1. PdP2 (Pa-3): r2SCAN shifted to the HSE06 gap 589 nm absorption coefficient due to k-conserving transitions 61 per μm, ideal PCE at 0.5 μm absorber thickness (direct transitions only) 5.1 %
2. Ca-La-Au compound CaLa4Au5 (P4/mmm, #123), (101) surface, 10.8 Å slab: PBEsol work function 3.4 eV
3. GeS2Sr (Pm, #6), at 600 kelvin: r2SCAN a-axis lattice thermal conductivity of a single 100 nm grain 1.0 W/m-K, κL along b in a single 100 nm grain 1.4 W/m-K, intragranular κ_lat along the c axis (grain size 100 nm) 1.1 W/m-K
4. yttrium manganese selenide Y2MnSe4 (Fd-3m, #227), at 600 kelvin: r2SCAN+rVV10 frequency ω at which the normalized cumulative κL of 100 nm grains reaches 50% 44 cm⁻¹, frequency ω at which the normalized cumulative κL of 100 nm grains reaches 90% 127 cm⁻¹
5. Ba-Ag-In compound Ba4Ag2In (R-3m, #166): r2SCAN total magnetic moment per atom 0.1 μB per atom
6. As2CsO8U (P-3m1, #164): r2SCAN+U electron DOS effective mass 5.6 m_0, conduction band effective density of states Nc at 300 K 3.3e+20 cm^-3, CB1–CB2 separation within the CBM spin channel 0.12 eV, valence band DOS mass 27 m_0, effective DOS Nv (T = 300 K) 3.5e+21 cm^-3, VB1–VB2 splitting in the spin channel of the VBM 0.36 eV
7. lanthanum cobalt rhodium arsenide La2CoRh3As4 (P-4m2, #115): r2SCAN average Bader charge of La 1.58 e, average Bader charge of Co 0.14 e, average Bader charge of Rh -0.55 e, average Bader charge of As -0.41 e
8. Li3SmSb2 (P-3m1), Mg on Sm's site, in the growth that favours it most: r2SCAN with HSE06 band edges formation energy (EF = Eg/2) 0.63 eV
9. molybdenum ditelluride (P-6m2, #187): r2SCAN+rVV10 and r2SCAN frequency of the strongest IR mode 238 cm⁻¹, intensity of the strongest IR band 189 km/mol, total IR intensity 289 km/mol, highest LO frequency of the IR-active modes 293 cm⁻¹
10. Ir (111)/Li2O (110) interface: r2SCAN+rVV10 (remark: this method failed a lab check: a work of adhesion's change between two substrates) work of interfacial separation per unit area 1.15 J m-2, min(W_sep, 2γ_metal) 1.15 J m-2, θc 127 deg
11. Ca5Sn2Sb (Fmmm), Pb substituting for Sn, 1 in 8: LDA electronic density of states near the Fermi level (within about 0.4 eV) 0.345 states/eV per atom
12. LaRhPF (P4/nmm): r2SCAN lightness (L*) 70, CIE 1976 a* coordinate 8, b* coordinate in CIELAB colour space -4, colour coordinate C* (CIELAB) 9
13. Rh-Zn compound Rh5Zn (Cmmm, #65): r2SCAN E_form -0.1 eV atom⁻¹
14. (110)-oriented orthorhombic lanthanum cuprate surface, top layer La, then O, from the bulk band edges: r2SCAN CBM depth below vacuum 2.2 eV
15. Zr-Ag-Zn compound ZrAgZn (P63/mmc, #194): r2SCAN theoretical density 8.30 g/cm3, energy relative to competing phases 40 meV per atom, cohesive energy of the solid 3.52 eV atom⁻¹, density of states at the Fermi level 0.46 per eV per atom
16. actinium gallium oxide AcGaO3 (Pm-3m, #221): r2SCAN shifted to the HSE06 gap n(0) 2.04, ε∞ 4.15, refractive index at 589 nm 2.07, Abbe number Vd 50, direct-transition absorption onset at α = 1 × 10⁴ cm⁻¹ 5.06 eV, calculated offset of the absorption onset above the band gap 0.12 eV
17. titanium cobalt arsenide TiCoAs (Pnma, #62): r2SCAN ε2^inter(0.5 eV) 38, ε2^inter(0.75 eV) 38, ε2^inter(1 eV) 43, ε2^inter(1.25 eV) 39, ε2^inter(1.5 eV) 29, ε2^inter(2 eV) 22
18. Mg8SSeTe6 (Pm, #6), ε_[010] = +2%, uniaxial: PBEsol wavenumber of the lowest-lying optical phonon at the Brillouin zone centre (negative if imaginary) 39.94 cm⁻¹
19. VCoSi (R-3m): HISS+SOC mean atomic volume 13 Å³ per atom; vs measured: VCoSi (Pnma): volume 12.23 Å³/atom (293 K, diffraction)
20. C14H14N8S4 (P21/c, #14): r2SCAN+rVV10 electron DOS effective mass 19 m_0, conduction band effective density of states Nc at 300 K 2.1e+21 cm^-3, energy offset of the second conduction band from the first 0.00 eV, mh* 40 m_0, valence band DOS mass 18 m_0, effective DOS Nv (T = 300 K) 1.9e+21 cm^-3
21. Lu-Ni compound LuNi5 (P6/mmm, #191), ε_[0001] = +2%, uniaxial: HSE06 (remark: doubtful: the run may have ended in a false, metastable or unconverged electronic or spin state) electronic density of states near the Fermi level (within about 0.2 eV) 0.349 states/eV per atom, spin polarisation near the Fermi level -32.11 %, highest spin magnetic moment among all atomic sites 0.847 Bohr magnetons
22. Ca-Ag-Au compound Ca3Ag4Au4 (Immm, #71): r2SCAN hyperbolic bandwidth 0.00 eV, average imaginary part of the interband relative permittivity (800–2500 nm) 37
23. hafnium titanium copper nitride HfTi2CuN (P4/mmm, #123): r2SCAN elastic shear modulus 92.4 GPa, E 235 GPa, ν 0.27, theoretical density 8.10 g/cm3, bulk modulus under hydrostatic loading 173 GPa
24. (010)-oriented disilicon dinitride oxide surface (Cmc21, #36), top layer 2 N, then 2 Si, from the bulk band edges: r2SCAN CBM depth below vacuum 1.6 eV
25. P63/mmc WB2 (0001) on Pna21 MgSiN2 (120), fit 2: r2SCAN+rVV10 minimum distance across the interface d_min 1.98 Å, dipole potential step across the interface 1.17 eV
26. SrCa3S4 (Cmmm), at 600 K: r2SCAN median phonon mean free path for heat conduction 22 nm, median vg (heat carriers) 3.2 km s⁻¹, median lifetime of the phonons responsible for heat conduction 7.0 ps
27. Cd2Hg2ZnSe5 (Cm): Stillinger-Weber (force field) mean atomic volume 27 Å³ per atom
28. scandium bismuth selenide ScBiSe3 (P21/m, #11): PBEsol K0 28 GPa
29. La3CuGeSe7 (P63), at 600 K: r2SCAN+rVV10 κph 0.97 W/m-K, isotope-pure lattice thermal conductivity (LTC) 0.97 W/m-K, κph with boundary scattering for 100 nm grains 0.79 W/m-K, thermal diffusivity of the lattice 0.60 mm²/s, constant-volume heat capacity 1.61 MJ/(m³ K), anharmonic phonon linewidth as a percentage of phonon frequency (weighted by heat capacity) 5.2
30. vanadium dioxide(R), applied [110]–[001] shear of +1.12%: PBEsol+SOC electronic density of states near the Fermi level (within about 0.2 eV) 0.516 states/eV per atom, highest spin magnetic moment among all atomic sites 1.029 Bohr magnetons, highest atom-resolved orbital moment mL in absolute value 0.024 Bohr magnetons
31. Sr-Mg-Zn compound SrMg6Zn6 (Immm, #71): r2SCAN intraband plasma frequency Ωp 5.3 eV, rms Fermi velocity √⟨v_F²⟩ 0.79 ×10⁶ m/s, electron–phonon coupling-weighted log-average phonon energy ħω_log 15 meV, ħω̄_2 18 meV, Eliashberg function moment 2∫ω α²F(ω) dω 110 meV², λ-weighted median phonon energy 13 meV
32. alpha-MoO3 (Pnma), Cr on Mo's site: r2SCAN+rVV10 with HSE06 band edges ZPL (h⁺ capture at q = -1) 2.37 eV, lattice relaxation energy for hole capture by the -1 charge state 0.87 eV, average phonon energy for hole capture in charge state -1 76 meV, lower limit on the Huang–Rhys factor for hole capture by a center of charge -1 11.5, ΔEb (classical, nonradiative hole capture, q = -1) 0.64 eV, Eem (radiative h⁺ capture, initial charge -1) 1.49 eV